Calculated properties

PdSc32Se32S15 in Cm / r2SCANh / net magnetization: 0.0 μ_B/atom
Ga4 Ni1 in I4/mmm, #139, (103) face, NSP calculation / DFT-r2SCAN / WF: 4.4 eV
Si7C in Amm2 / GFN1-xTB (tight binding) / lowest optical phonon frequency at Γ (imaginary shown as negative): 69.94 cm⁻¹
HfZnGe2 in P4/nmm / DFT-r2SCAN / B0: 115 GPa
O10 Sc1 U3 in P-1, #2 / r2SCAN+U / mean Sc Bader volume: 8.5 Å^3 / mean U Bader volume: 15.0 Å^3 / mean O Bader volume: 15.6 Å^3
Bi1 Mg3 N1 in P63/mmc, #194, temperature: 600, bands: hse06, carriers: holes, doping: 19 / perturbation theory (r2SCAN) / electronic relative permittivity εel provided to AMSET: 12.4
Ni7S16 in R-3, double counting: fixed, kelvin: 600 / PBEsol+DMFT at 600 K with a fixed double counting, paramagnetic / DMFT spectral gap in the paramagnetic state: 0.0 eV / mass renormalisation factor within DMFT: 1.80 / γ per formula unit (DMFT): 70.3 mJ/(mol K²) / max. long-lived local moment mz (DMFT, PM phase): 0.50 Bohr magnetons / largest DMFT instantaneous on-site magnetic moment (z component): 1.15 Bohr magnetons
Rb3Np3SnS8 in R-3m / r2SCAN+rVV10 / electric field gradient Vzz at Rb: -6.02 ×10²¹ V/m² / (Vxx − Vyy)/Vzz at the Rb site: 0.40 / magnitude of the Rb quadrupole coupling constant: 19.4 MHz / highest-frequency Rb NQR line: 9.97 MHz / electric field gradient Vzz at Sn: 1.15 ×10²¹ V/m² / (Vxx − Vyy)/Vzz at the Sn site: 0.75
ordered Ga0.25Al0.75Sb in P-43m, #215 / r2SCAN+rVV10 / DOS effective mass md* of the conduction band: 0.13 m₀ / effective conduction band density of states (300 K): 1.2e+18 cm^-3 / CB1–CB2 separation: 0.87 eV / effective mass (holes): 0.35 m₀ / hole density-of-states effective mass: 1.3 m₀ / VB effective density of states at 300 K: 3.6e+19 cm^-3
Au4 Pd3 Zn2 in C2/m, #12 / DFT-r2SCAN / avg. Bader charge (Pd): -0.10 e / avg. Bader charge (Au): -0.22 e / avg. Bader charge (Zn): 0.58 e
Co16 Sc6 Si7 in Fm-3m, #225 / DFT-r2SCAN / single-axis rms displacement u_rms (Sc, 298 K): 0.071 angstrom / single-axis rms displacement u_rms (Co, 298 K): 0.064 angstrom / single-axis rms displacement u_rms (Si, 298 K): 0.067 angstrom
indium monosulfide (InS) in R-3m, #166, mobile holes (h⁺) / HSE06 + SOC / peak relaxation-time-normalized power factor at 300 K: 6.7 ×10¹⁰ W/(m K² s) / peak relaxation-time-normalized power factor at 600 K: 16 ×10¹⁰ W/(m K² s) / peak relaxation-time-normalized power factor at 900 K: 26 ×10¹⁰ W/(m K² s)
Mg3 S2 Se1 in Immm, #71, Tm substitutional on Mg, most favourable growth environment for this defect, position 4i, (x, y, z) = (0, 0, 0.33) / r2SCAN with HSE06 band edges (remark: further charges may be stable) / formation energy with the Fermi level at midgap: -0.68 eV
Au1 Ba1 F1 S1 in Cmme, #67, La substitutional on Ba / r2SCAN with HSE06 band edges (remark: further charges may be stable) / unpaired electron number in the q = +1 state: 0.00 / unpaired electron number in the q = 0 state: 1
MgZn4Te5 in P3m1 / r2SCAN+rVV10 / E_form: -0.6 eV per atom
NiMoO4 in P-421m / r2SCAN+U (remark: the magnetic order is undecided) / largest atomic magnetic moment: 1.66 Bohr magnetons / μ_0M_s: 0.36 T / energetic preference for ferromagnetism over the lowest-lying alternative ordering: 0.4 meV per magnetic atom [measured: NiMoO4 (C2/m): ordered moment 1.45 μB (for Ni, 1.5 K, neutron powder diffraction)]